Simulation summary

- alpha-Tl: DFT (PBEsol) volume per atom 28.7 Å3/atom; vs experiment: volume 28.57 Å³/atom (297 K, diffraction)